{"formula": "CoIr", "sg": "#141", "xc": "r2SCAN", "heat of formation [eV atom⁻¹]": 0.1}
{"formula": "Zn2Al", "sg": "#139", "xc": "optB88-vdW", "V/N [A^3/atom]": 17}
{"formula": "HfSiS (001) covered by Nb (100)", "xc": "r²SCAN+rVV10", "work of separation per unit area [J/m²]": 2.11, "shortest nearest-neighbour distance across the interface [Å]": 2.41, "junction contact potential [eV]": -1.13}
{"formula": "AgPS3", "sg": "#136", "xc": "r²SCAN+rVV10", "magnetization M [Bohr magnetons per atom]": 0.0}
{"formula": "magnesium selenide", "sg": "#136", "case": "+1.6% biaxial strain in the (100) plane", "experiment": "unstrained MgSe (phase not stated): refractive index 2.44 (at 589 nm); unstrained MgSe (rock salt, Fm-3m): electronic permittivity 5.9", "xc": "r2SCAN", "lowest optical-branch frequency at the BZ center (negative for an imaginary mode) [cm⁻¹]": 32.21, "average electronic part of the relative permittivity": 4.114, "mean long-wavelength refractive index": 2.028}
{"formula": "CuAgIn2Se2Te2", "sg": "#1", "case": "+1.5% shear strain between [010] and [100]", "xc": "PBEsol", "lowest optical-branch frequency at the BZ center (negative for an imaginary mode) [cm⁻¹]": 40.09}
{"formula": "CaZnSi(10-10) slab", "sg": "#194", "case": "terminated by half a plane of Ca over ZnSi", "xc": "r2SCAN", "Δz of surface Ca (positive away from the slab center) [Å]": -0.01}
{"formula": "Y2OsPt3Si4", "sg": "#115", "xc": "r²SCAN+rVV10", "D(E) averaged from about 0.2 eV below to about 0.2 eV above E_F [states/eV per atom]": 0.286}
{"formula": "Cs2NaBiCl6", "sg": "Fm-3m", "case": "on the r2SCAN+rVV10 structure", "experiment": "optical gap 3.1 eV (powder, diffuse reflectance)", "xc": "G0W0 from r²SCAN, plus r²SCAN's shift by spin-orbit coupling", "theoretical energy gap [eV]": 5.2}
{"formula": "BaMg4Mn6O15", "sg": "#229", "xc": "r²SCAN+U", "magnetization M [Bohr magnetons per atom]": 0.8}
{"formula": "C14H9LaN2O10", "sg": "#2", "xc": "r²SCAN+rVV10", "effective mass of electrons in the layer plane [mₑ]": 8.8, "electron effective mass for density of states calculations [mₑ]": 5.9, "conduction-band effective DOS at 300 K [cm⁻³]": 3.6e+20, "energy separation to the next conduction band [eV]": 0.15, "hole effective mass m_p* [mₑ]": 9.1, "in-plane hole effective mass [mₑ]": 12}
{"formula": "Sr2Pt4Ge3Sb", "sg": "#115", "xc": "r2SCAN", "5s orbital population per Sb atom (occupied states)": 1.6, "E_F-referenced center of mass of the occupied Sb 5s partial DOS [eV]": -10.10, "5p orbital population per Sb atom (occupied states)": 3.5, "E_F-referenced center of mass of the occupied Sb 5p partial DOS [eV]": -4.03}
{"formula": "Ba2YO3Br", "sg": "#129", "xc": "r²SCAN shifted to the HSE06 gap", "ordinary refractive index at 589 nm": 1.92, "refractive index at 589 nm for light polarized along c": 1.96}
{"formula": "Ca3Pd2", "sg": "#148", "xc": "r2SCAN", "density of states at the Fermi level [per eV per atom]": 0.37}
{"formula": "FrTl3Br8", "sg": "#164", "xc": "r²SCAN+rVV10 shifted to the HSE06 gap", "long-wavelength index of refraction": 1.86, "electronic dielectric constant": 3.45, "index of refraction n for 589 nm light": 2.04, "zero-frequency electronic birefringence Δn(0)": 0.063, "birefringence at 589 nm": 0.101, "E_onset (direct absorption, α = 1/μm) [eV]": 2.44}
{"formula": "trigonal Te", "sg": "P3121", "case": "(10-11) surface, ending in Te over Te and Te, from the bulk band edges", "experiment": "Te (P3121): surface electron affinity 4.44 eV (298 K)", "xc": "r²SCAN+rVV10", "surface electron affinity [eV]": 4.7}